Computed values

RbMn4S4Cl (Cmmm) by DFT (PBE) → largest atomic moment 3.24 μB, magnetisation 0.00 T, lead of parallel spins over the best other order -214 meV per magnetic atom
Mn2FeSi (F-43m) by DFT (PBE) → largest atomic moment 2.12 μB, magnetisation 0.00 T, size of the spin polarisation at Fermi level 0.0 %, lead of parallel spins over the best other order -17 meV per magnetic atom
Bi2NiMnO6 (R3) by r²SCAN+U → largest atomic moment 2.75 μB, magnetisation 0.49 T, lead of parallel spins over the best other order 18 meV per magnetic atom [experiment: Bi2NiMnO6 (monoclinic double perovskite, C2): saturation moment per atom = 0.41 μB (ceramic, 5 K, magnetic hysteresis loop)]
CrWO4 (C2/m) by r²SCAN+rVV10 → largest atomic moment 2.33 μB, magnetisation 0.00 T, lead of parallel spins over the best other order -39 meV per magnetic atom
Sr2Cu2O5 (P4/mmm) by r2SCAN meta-GGA → largest atomic moment 0.22 μB, magnetisation 0.07 T, size of the spin polarisation at Fermi level 49 %, lead of parallel spins over the best other order 10.3 meV per magnetic atom
LuCmO3 (Cm) by r2SCAN meta-GGA → largest atomic moment 6.34 μB, magnetisation 0.00 T, lead of parallel spins over the best other order -20 meV per magnetic atom
VRuP (Pnma) by r2SCAN meta-GGA → largest atomic moment 1.60 μB, magnetisation 0.00 T, size of the spin polarisation at Fermi level 0.0 %, lead of parallel spins over the best other order -80 meV per magnetic atom
LiMnB4 (P6/mmm) by DFT (PBE) → largest atomic moment 1.91 μB, magnetisation 0.00 T, size of the spin polarisation at Fermi level 0.0 %, lead of parallel spins over the best other order -3 meV per magnetic atom
FeAsO4 (Pc) by r²SCAN+U → largest atomic moment 3.84 μB, magnetisation 0.00 T, lead of parallel spins over the best other order -11 meV per magnetic atom [experiment: FeAsO4 (P21/c): ordered moment = 4.01 μB (for Fe, 4.2 K, time-of-flight neutron powder diffraction)]
zircon-type SmCrO4 by DFT (PBE) (remark: 4f moments left out) → largest atomic moment 0.74 μB, magnetisation 0.14 T, size of the spin polarisation at Fermi level 100 %, lead of parallel spins over the best other order 9 meV per magnetic atom
EuWB4 (Cmmm) by r2SCAN meta-GGA → largest atomic moment 6.39 μB, magnetisation 1.08 T, size of the spin polarisation at Fermi level 72 %, lead of parallel spins over the best other order 17 meV per magnetic atom
NaCuFeF6 (Pc) by r²SCAN+U → largest atomic moment 4.03 μB, magnetisation 0.43 T, lead of parallel spins over the best other order -35 meV per magnetic atom
Li4FeO5 (I4/m) by r2SCAN meta-GGA → largest atomic moment 2.46 μB, magnetisation 0.63 T, size of the spin polarisation at Fermi level 81 %, lead of parallel spins over the best other order 35 meV per magnetic atom
Li2MnZnP2 (P4/nmm) by r²SCAN+rVV10 → largest atomic moment 3.79 μB, magnetisation 0.00 T, lead of parallel spins over the best other order -570 meV per magnetic atom
K2NbCl6 (P2_1/c) by r2SCAN meta-GGA (remark: the magnetic order is undecided) → largest atomic moment 0.63 μB, magnetisation 0.05 T, lead of parallel spins over the best other order 0.0 meV per magnetic atom
CrRe2Ir2 (P63/mmc) by r2SCAN meta-GGA → largest atomic moment 2.64 μB, magnetisation 0.00 T, size of the spin polarisation at Fermi level 0.0 %, lead of parallel spins over the best other order -262 meV per magnetic atom
NaCuMnSe2 (P4/nmm) by r2SCAN meta-GGA → largest atomic moment 3.94 μB, magnetisation 0.00 T, size of the spin polarisation at Fermi level 0.0 %, lead of parallel spins over the best other order -375 meV per magnetic atom
GdPt2Zn (Fm-3m) by DFT (PBE) → largest atomic moment 6.92 μB, magnetisation 0.00 T, size of the spin polarisation at Fermi level 0.0 %, lead of parallel spins over the best other order -4 meV per magnetic atom
CuCr2O4 (I4_1/amd) by r2SCAN meta-GGA → largest atomic moment 2.30 μB, magnetisation 0.00 T, lead of parallel spins over the best other order -1 meV per magnetic atom [experiment: ordered moment = 2.61 μB (for Cr, the total of its ferrimagnetic and antiferromagnetic components, at 2 K, by neutron diffraction, on a powder), saturation moment per atom = 0.071 μB (tetragonally distorted normal spinel)]
Mn2ReTcO6 (R3) by r2SCAN meta-GGA → largest atomic moment 4.02 μB, magnetisation 0.00 T, lead of parallel spins over the best other order -33 meV per magnetic atom
ilmenite CoMnO3 by r²SCAN+U → largest atomic moment 2.58 μB, magnetisation 0.00 T, lead of parallel spins over the best other order -52 meV per magnetic atom [experiment: saturation magnetisation = 0.161 T (ilmenite, 298 K)]
ZrMoPd6 (I4_1/amd) by r2SCAN meta-GGA (remark: the magnetic order is undecided) → largest atomic moment 0.33 μB, magnetisation 0.00 T, size of the spin polarisation at Fermi level 0.0 %, lead of parallel spins over the best other order -3 meV per magnetic atom
Fe3(H2PO4)(PO4)(OH)5·H2O (Cm) by r²SCAN+rVV10 → largest atomic moment 3.93 μB, magnetisation 0.00 T, lead of parallel spins over the best other order -141 meV per magnetic atom
Mg4PdO5 (R-3m) by DFT (PBE) → largest atomic moment 1.19 μB, magnetisation 0.23 T, lead of parallel spins over the best other order 0.0 meV per magnetic atom
Cr3TeI3Br4 (P3m1) by r²SCAN+rVV10 (remark: the magnetic order is undecided) → largest atomic moment 3.02 μB, magnetisation 0.00 T, lead of parallel spins over the best other order 0.0 meV per magnetic atom
SrFeO2Cl (Pnna) by r2SCAN meta-GGA → largest atomic moment 3.43 μB, magnetisation 0.00 T, lead of parallel spins over the best other order -446 meV per magnetic atom
BaUO3 (Pm-3m) by r2SCAN meta-GGA → largest atomic moment 1.62 μB, magnetisation 0.26 T, size of the spin polarisation at Fermi level 100 %, lead of parallel spins over the best other order 6.7 meV per magnetic atom
SrCrO2 (Amm2) by r²SCAN+U → largest atomic moment 2.85 μB, magnetisation 0.00 T, lead of parallel spins over the best other order -243 meV per magnetic atom
MnRu2Ga2Ge2 (I4_1) by r2SCAN meta-GGA → largest atomic moment 4.07 μB, magnetisation 0.00 T, size of the spin polarisation at Fermi level 0.0 %, lead of parallel spins over the best other order -27 meV per magnetic atom
Na3MnRhO3F2 (P3m1) by r²SCAN+U → largest atomic moment 3.93 μB, magnetisation 0.00 T, lead of parallel spins over the best other order -154 meV per magnetic atom
TaCo8 (I4/mmm) by r2SCAN meta-GGA → largest atomic moment 1.71 μB, magnetisation 1.35 T, size of the spin polarisation at Fermi level 71 %, lead of parallel spins over the best other order 117 meV per magnetic atom
UNb3B6 (Amm2) by DFT (PBE) → largest atomic moment 0.93 μB, magnetisation 0.00 T, size of the spin polarisation at Fermi level 0.0 %, lead of parallel spins over the best other order -11 meV per magnetic atom